Formula  Symmetry  System  experiment  Theory  Remark  Result
rocksalt scandium bismuthide  Fm-3m  -  -  r²SCAN+rVV10  metallic, and in good metals electrons carry most of the heat  κe at 300 K (Wiedemann–Franz, r2SCAN) 37 W/m·K; Pugh's ratio B/G 1.76; P-wave velocity VP 3.84 km s⁻¹; speed of sound (transverse waves) 2.18 km s⁻¹; average speed of sound 2.43 km s⁻¹; ΘD 242 K; minimum lattice thermal conductivity κ_min 0.51 W/m·K
cubic Sr3Ir4Sn4 intermetallic  I-43m  -  -  r²SCAN  metallic, and in good metals electrons carry most of the heat  electronic thermal conductivity from the Wiedemann–Franz law at 300 K 5.5 W/m·K; Pugh's ratio B/G 2.84; P-wave velocity VP 4.03 km s⁻¹; speed of sound (transverse waves) 1.97 km s⁻¹; average speed of sound 2.22 km s⁻¹; ΘD 228 K; minimum lattice thermal conductivity κ_min 0.53 W/m·K
cubic TiMo2Al intermetallic  F-43m  -  -  r²SCAN  metallic, and in good metals electrons carry most of the heat  electronic thermal conductivity from the Wiedemann–Franz law at 300 K 10 W/m·K; Pugh's ratio B/G 4.25; P-wave velocity VP 5.96 km s⁻¹; speed of sound (transverse waves) 2.52 km s⁻¹; average speed of sound 2.85 km s⁻¹; ΘD 341 K; minimum lattice thermal conductivity κ_min 0.98 W/m·K
Nb2Si  I4/mcm  -  -  r²SCAN  metallic, and in good metals electrons carry most of the heat  electronic thermal conductivity from the Wiedemann–Franz law at 300 K 17 W/m·K; Pugh's ratio B/G 1.86; P-wave velocity VP 6.88 km s⁻¹; speed of sound (transverse waves) 3.85 km s⁻¹; average speed of sound 4.28 km s⁻¹; ΘD 503 K; minimum lattice thermal conductivity κ_min 1.3 W/m·K
SrIr2Si2  I4/mmm  -  -  r²SCAN  metallic, and in good metals electrons carry most of the heat  electronic thermal conductivity from the Wiedemann–Franz law at 300 K 48 W/m·K; Pugh's ratio B/G 1.25; P-wave velocity VP 4.92 km s⁻¹; speed of sound (transverse waves) 3.06 km s⁻¹; average speed of sound 3.37 km s⁻¹; ΘD 384 K; minimum lattice thermal conductivity κ_min 0.90 W/m·K
B2 FeCo  Pm-3m  -  -  r²SCAN  metallic, and in good metals electrons carry most of the heat  electronic thermal conductivity at 300 K from the Wiedemann–Franz law (PBEsol) 310 W/m·K; Pugh's ratio B/G 1.70; P-wave velocity VP 6.56 km s⁻¹; speed of sound (transverse waves) 3.77 km s⁻¹; average speed of sound 4.19 km s⁻¹; ΘD 553 K; minimum lattice thermal conductivity κ_min 1.5 W/m·K
hexagonal SmZn5 intermetallic  P6/mmm  -  -  r²SCAN  metallic, and in good metals electrons carry most of the heat  electronic thermal conductivity from the Wiedemann–Franz law at 300 K 32 W/m·K; Pugh's ratio B/G 1.77; P-wave velocity VP 4.49 km s⁻¹; speed of sound (transverse waves) 2.55 km s⁻¹; average speed of sound 2.83 km s⁻¹; ΘD 329 K; minimum lattice thermal conductivity κ_min 0.81 W/m·K
tetragonal Ta2Co intermetallic  I4/mcm  T/K = 300  -  r²SCAN  metallic, and in good metals electrons carry most of the heat; the lattice part leaves out scattering by electrons, so may be too high  electronic thermal conductivity from the Wiedemann–Franz law at 300 K 15 W/m·K; lattice thermal conductivity (kL) 19 W/m·K; phonon thermal conductivity of the isotopically pure crystal 19 W/m·K; lattice contribution to the thermal conductivity with 100 nm grains 11 W/m·K; lattice contribution to the thermal diffusivity 7.3 mm²/s; isochoric volumetric heat capacity 2.57 MJ/(m³ K); anharmonic phonon linewidth as a percentage of phonon frequency (weighted by heat capacity) 0.52
cubic Y4Rh7Sn6 intermetallic  Im-3m  -  -  r²SCAN  metallic, and in good metals electrons carry most of the heat  electronic thermal conductivity from the Wiedemann–Franz law at 300 K 19 W/m·K; Pugh's ratio B/G 1.76; P-wave velocity VP 5.01 km s⁻¹; speed of sound (transverse waves) 2.85 km s⁻¹; average speed of sound 3.16 km s⁻¹; ΘD 349 K; minimum lattice thermal conductivity κ_min 0.82 W/m·K
cubic PdIn2 intermetallic  Fm-3m  -  -  r²SCAN  metallic, and in good metals electrons carry most of the heat  electronic thermal conductivity from the Wiedemann–Franz law at 300 K 120 W/m·K; Pugh's ratio B/G 3.25; P-wave velocity VP 3.86 km s⁻¹; speed of sound (transverse waves) 1.80 km s⁻¹; average speed of sound 2.03 km s⁻¹; ΘD 216 K; minimum lattice thermal conductivity κ_min 0.53 W/m·K
tetragonal WPd4 intermetallic  I4/m  -  -  r²SCAN  metallic, and in good metals electrons carry most of the heat  electronic thermal conductivity from the Wiedemann–Franz law at 300 K 28 W/m·K; Pugh's ratio B/G 2.70; P-wave velocity VP 5.02 km s⁻¹; speed of sound (transverse waves) 2.50 km s⁻¹; average speed of sound 2.81 km s⁻¹; ΘD 340 K; minimum lattice thermal conductivity κ_min 0.93 W/m·K
rhombohedral Zr2Ta3W intermetallic  R-3m  -  -  r²SCAN  metallic, and in good metals electrons carry most of the heat  electronic thermal conductivity from the Wiedemann–Franz law at 300 K 12 W/m·K; Pugh's ratio B/G 3.80; P-wave velocity VP 4.25 km s⁻¹; speed of sound (transverse waves) 1.88 km s⁻¹; average speed of sound 2.12 km s⁻¹; ΘD 233 K; minimum lattice thermal conductivity κ_min 0.61 W/m·K
tetragonal Ti4RhCu intermetallic  P4/mmm  -  -  r²SCAN  metallic, and in good metals electrons carry most of the heat  electronic thermal conductivity from the Wiedemann–Franz law at 300 K 31 W/m·K; Pugh's ratio B/G 2.14; P-wave velocity VP 6.15 km s⁻¹; speed of sound (transverse waves) 3.30 km s⁻¹; average speed of sound 3.68 km s⁻¹; ΘD 442 K; minimum lattice thermal conductivity κ_min 1.2 W/m·K
tetragonal Hf2NbGa intermetallic  P4/mmm  -  -  r²SCAN  metallic, and in good metals electrons carry most of the heat  electronic thermal conductivity from the Wiedemann–Franz law at 300 K 17 W/m·K; Pugh's ratio B/G 2.88; P-wave velocity VP 4.02 km s⁻¹; speed of sound (transverse waves) 1.96 km s⁻¹; average speed of sound 2.20 km s⁻¹; ΘD 245 K; minimum lattice thermal conductivity κ_min 0.62 W/m·K
MgAg3  P63/mmc  -  -  r²SCAN  metallic, and in good metals electrons carry most of the heat  electronic thermal conductivity from the Wiedemann–Franz law at 300 K 210 W/m·K; Pugh's ratio B/G 2.93; P-wave velocity VP 3.94 km s⁻¹; speed of sound (transverse waves) 1.91 km s⁻¹; average speed of sound 2.14 km s⁻¹; ΘD 246 K; minimum lattice thermal conductivity κ_min 0.64 W/m·K
211 MAX phase AlCTi2  -  -  longitudinal speed of sound 8.59 km/s (polycrystal, resonant ultrasound spectroscopy), transverse speed of sound 5400 m/s, or 5.4 km/s (211 MAX phase), Debye temperature 732 K (polycrystal, from elastic constants, ultrasonic speeds of sound)  r²SCAN  metallic, and in good metals electrons carry most of the heat  electronic thermal conductivity from the Wiedemann–Franz law at 300 K 65 W/m·K; Pugh's ratio B/G 1.19; P-wave velocity VP 8.78 km s⁻¹; speed of sound (transverse waves) 5.53 km s⁻¹; average speed of sound 6.09 km s⁻¹; ΘD 754 K; minimum lattice thermal conductivity κ_min 1.9 W/m·K
cubic Ir7Al intermetallic  Fm-3m  -  -  r²SCAN  metallic, and in good metals electrons carry most of the heat  electronic thermal conductivity from the Wiedemann–Franz law at 300 K 83 W/m·K; Pugh's ratio B/G 1.70; P-wave velocity VP 5.52 km s⁻¹; speed of sound (transverse waves) 3.17 km s⁻¹; average speed of sound 3.52 km s⁻¹; ΘD 434 K; minimum lattice thermal conductivity κ_min 1.1 W/m·K
tetragonal dysprosium copper germanide (DyCu2Ge2)  I4/mmm  -  -  r²SCAN  metallic, and in good metals electrons carry most of the heat  electronic thermal conductivity from the Wiedemann–Franz law at 300 K 54 W/m·K; Pugh's ratio B/G 1.83; P-wave velocity VP 4.74 km s⁻¹; speed of sound (transverse waves) 2.66 km s⁻¹; average speed of sound 2.96 km s⁻¹; ΘD 346 K; minimum lattice thermal conductivity κ_min 0.86 W/m·K
cubic PtHg4 intermetallic  Im-3m  -  -  r²SCAN  metallic, and in good metals electrons carry most of the heat  electronic thermal conductivity from the Wiedemann–Franz law at 300 K 35 W/m·K; Pugh's ratio B/G 2.16; P-wave velocity VP 3.04 km s⁻¹; speed of sound (transverse waves) 1.63 km s⁻¹; average speed of sound 1.82 km s⁻¹; ΘD 185 K; minimum lattice thermal conductivity κ_min 0.41 W/m·K
cubic niobium telluride (Nb3Te)  Pm-3n  T/K = 300  -  r²SCAN  metallic, and in good metals electrons carry most of the heat; the lattice part leaves out scattering by electrons, so may be too high  electronic thermal conductivity from the Wiedemann–Franz law at 300 K 22 W/m·K; lattice thermal conductivity (kL) 21 W/m·K; phonon thermal conductivity of the isotopically pure crystal 22 W/m·K; lattice contribution to the thermal conductivity with 100 nm grains 14 W/m·K; lattice contribution to the thermal diffusivity 9.8 mm²/s; isochoric volumetric heat capacity 2.14 MJ/(m³ K); anharmonic phonon linewidth as a percentage of phonon frequency (weighted by heat capacity) 0.28
BaAl4  I4/mmm  -  -  r²SCAN  metallic, and in good metals electrons carry most of the heat  electronic thermal conductivity from the Wiedemann–Franz law at 300 K 30 W/m·K; Pugh's ratio B/G 1.46; P-wave velocity VP 5.49 km s⁻¹; speed of sound (transverse waves) 3.28 km s⁻¹; average speed of sound 3.63 km s⁻¹; ΘD 377 K; minimum lattice thermal conductivity κ_min 0.81 W/m·K
tetragonal CuAu2 intermetallic  I4/mmm  -  -  r²SCAN  metallic, and in good metals electrons carry most of the heat  electronic thermal conductivity from the Wiedemann–Franz law at 300 K 210 W/m·K; Pugh's ratio B/G 5.66; P-wave velocity VP 3.42 km s⁻¹; speed of sound (transverse waves) 1.29 km s⁻¹; average speed of sound 1.47 km s⁻¹; ΘD 175 K; minimum lattice thermal conductivity κ_min 0.54 W/m·K
tetragonal Sc3Ru2Zn intermetallic  P4/mmm  -  -  r²SCAN  metallic, and in good metals electrons carry most of the heat  electronic thermal conductivity from the Wiedemann–Franz law at 300 K 64 W/m·K; Pugh's ratio B/G 2.22; P-wave velocity VP 5.34 km s⁻¹; speed of sound (transverse waves) 2.83 km s⁻¹; average speed of sound 3.16 km s⁻¹; ΘD 366 K; minimum lattice thermal conductivity κ_min 0.92 W/m·K